{"formula": "FeCo5", "sg": "C2/m", "xc": "r2SCAN", "E_form [eV atom⁻¹]": -0.1}
{"formula": "CuCd3O4", "sg": "P-4m2", "xc": "r2SCAN+U", "E_form [eV atom⁻¹]": -1.1}
{"formula": "In2Al2PSb3", "sg": "R3m", "xc": "PBEsol", "E_form [eV atom⁻¹]": -0.1}
{"formula": "LaYAl2O6", "sg": "Pmma", "case": "33% unlike-species pairs, Pmma ordering", "xc": "PBEsol", "E_form [eV atom⁻¹]": -3.4}
{"formula": "CaLaSi", "sg": "Pnma", "xc": "r2SCAN", "E_form [eV atom⁻¹]": -0.6}
{"formula": "Zr2Co", "sg": "I4/mcm", "xc": "PET-OMat-S (machine-learned potential)", "E_form [eV atom⁻¹]": -0.3, "measured": "formation enthalpy -79.19 kJ/mol (298 K, direct synthesis calorimetry)"}
{"formula": "Ag2CuPdBr6", "sg": "P1", "xc": "r2SCAN+rVV10", "E_form [eV atom⁻¹]": -0.4}
{"formula": "CrSi (chromium monosilicide)", "sg": "P213", "xc": "PBEsol", "E_form [eV atom⁻¹]": -0.4, "measured": "formation enthalpy -15 kcal/mol, or -0.325 eV/atom (298 K)"}
{"formula": "AgV2Te4", "sg": "I41/amd", "xc": "r2SCAN+rVV10", "E_form [eV atom⁻¹]": -0.4}
{"formula": "Li3Sr2CuSi2O8", "sg": "P2", "xc": "r2SCAN", "E_form [eV atom⁻¹]": -2.7}
{"formula": "NiO", "sg": "Fm-3m", "xc": "LAK", "E_form [eV atom⁻¹]": -1.4, "measured": "formation enthalpy -239.7 kJ/mol (rocksalt, 298 K)"}
{"formula": "MgNi2O3(O2)", "sg": "Cmcm", "xc": "r2SCAN", "E_form [eV atom⁻¹]": -1.2}